| compound | space group | theory | remark | estimated lowest 4f→5d absorption energy of Ce³⁺ [eV] |
|---|---|---|---|---|
| KLiBaCaH6 | F-43m | r²SCAN+U ΔSCF, scaled to measurement | in a strongly distorted host | 1.97 |
| sodium thallium gadolinium chloride Na2TlGdCl6 | R-3 | r²SCAN+U ΔSCF, scaled to measurement | - | 3.69 |
| barium niobium oxide Ba5Nb2O10 | Cmc21 | r²SCAN+U ΔSCF, scaled to measurement | - | 2.48 |
| gadolinium tantalum oxide GdTa3O9 | P21/m | PBEsol ΔSCF, scaled to measurement | - | 3.32 |
| Gd3Al5O12 garnet | - | r²SCAN+U ΔSCF, scaled to measurement | - | 2.52 |
| rhombohedral LaOF | - | r²SCAN+U ΔSCF, scaled to measurement | - | 3.45 |
| Lu2BeO4 | Pnma | r²SCAN+U ΔSCF, scaled to measurement | - | 3.06 |